hybrid DFT (HSE06) predicts that Z-phase TaCrN has a C33 of 539.6 GPa, a C44 of 154.1 GPa, a VRH Poisson's ratio of 0.243, a vL (polycrystal) of 6.958 km/s, a transverse acoustic velocity vT in polycrystalline form of 4.055 km/s and a Debye temperature ΘD from the average sound velocity of 604.1 K.
DFT-PBEsol gives Nb2Ni (space group I4/mcm) a C33 of 332.6 GPa, a C44 of 67.59 GPa, a VRH Poisson's ratio of 0.358, a vL (polycrystal) of 5.768 km/s, a transverse acoustic velocity vT in polycrystalline form of 2.714 km/s and a Debye temperature ΘD from the average sound velocity of 366.8 K.
DFT-PBEsol gives Sc4HfCd5 (space group P4/mmm) a C33 of 96.80 GPa, a C44 of 66.38 GPa, a VRH Poisson's ratio of 0.315, a vL (polycrystal) of 4.186 km/s, a transverse acoustic velocity vT in polycrystalline form of 2.178 km/s and a Debye temperature ΘD from the average sound velocity of 263.1 K.
HISS gives tetragonal Y4Ir3Au (space group P4/mmm, tetragonal) a C33 of 216.5 GPa, a C44 of 63.09 GPa and a VRH Poisson's ratio of 0.285.
r2SCAN0 predicts that MnAl2O4 spinel (space group Fd-3m) has a C33 of 289 GPa, a C44 of 120 GPa and a C66 of 120 GPa. In the lab, MnAl2O4 (Fd-3m) shows a C44 of 124.9 GPa (single crystal, Brillouin scattering).
DFT-PBEsol gives tetragonal Mg3BN3 (space group P4/mmm, tetragonal) a C33 of 271.4 GPa, a C44 of 20.89 GPa, a VRH Poisson's ratio of 0.313, a vL (polycrystal) of 8.228 km/s, a transverse acoustic velocity vT in polycrystalline form of 4.292 km/s and a Debye temperature ΘD from the average sound velocity of 649.9 K.
DFT-PBEsol gives trigonal Ca3Mg2Cu2As4 (space group P-3m1, trigonal) a C33 of 87.31 GPa, a C44 of 41.26 GPa, a VRH Poisson's ratio of 0.217, a vL (polycrystal) of 5.276 km/s, a transverse acoustic velocity vT in polycrystalline form of 3.172 km/s and a Debye temperature ΘD from the average sound velocity of 379.4 K.
DFT-PBEsol predicts that tetragonal V3Ta2NbC6 (space group P4mm, tetragonal) has a C33 of 642.5 GPa, a C44 of 177.0 GPa, a VRH Poisson's ratio of 0.225, a vL (polycrystal) of 8.030 km/s, a transverse acoustic velocity vT in polycrystalline form of 4.786 km/s and a Debye temperature ΘD from the average sound velocity of 731.8 K.
DFT-PBEsol predicts that trigonal RbCsPtF6 (space group P312, trigonal) has a C33 of 11.52 GPa, a C44 of 2.80 GPa, a VRH Poisson's ratio of 0.379, a vL (polycrystal) of 2.005 km/s, a transverse acoustic velocity vT in polycrystalline form of 0.885 km/s and a Debye temperature ΘD from the average sound velocity of 105.6 K.
RPBE gives monoclinic LaPO4 a C33 of 102 GPa, a C44 of 37.6 GPa and a C66 of 40.7 GPa.
vdW-DF3-opt2 gives B1 LaS a C33 of 215 GPa, a C44 of 22.0 GPa and a C66 of 22.0 GPa.
HSE12s predicts that tetragonal CaSc2AlO (space group P4/mmm, tetragonal) has a C33 of 166.5 GPa, a C44 of 68.00 GPa, a VRH Poisson's ratio of 0.220, a vL (polycrystal) of 7.342 km/s, a transverse acoustic velocity vT in polycrystalline form of 4.401 km/s and a Debye temperature ΘD from the average sound velocity of 550.3 K.
B3LYP gives rhombohedral B4C a C33 of 552 GPa, a C44 of 166 GPa and a C66 of 213 GPa.
revPBE+D3 predicts that alpha-Cr2O3 has a C33 of 326 GPa, a C44 of 144 GPa and a C66 of 89.0 GPa. Experiment gives it a C33 of 362 GPa (single crystal) and a C44 of 159 GPa (eskolaite, 298 K).
vdW-DF3-opt2 predicts that alpha-AgGaO2 (space group R-3m, rhombohedral) has a C33 of 416 GPa, a C44 of 15.5 GPa and a C66 of 75.4 GPa.
hybrid DFT (HSE06) gives tetragonal Mg2La2Sb2P (space group I4/mmm, tetragonal) a C33 of 117.2 GPa, a C44 of 26.92 GPa, a VRH Poisson's ratio of 0.231, a vL (polycrystal) of 4.578 km/s, a transverse acoustic velocity vT in polycrystalline form of 2.706 km/s and a Debye temperature ΘD from the average sound velocity of 294.9 K.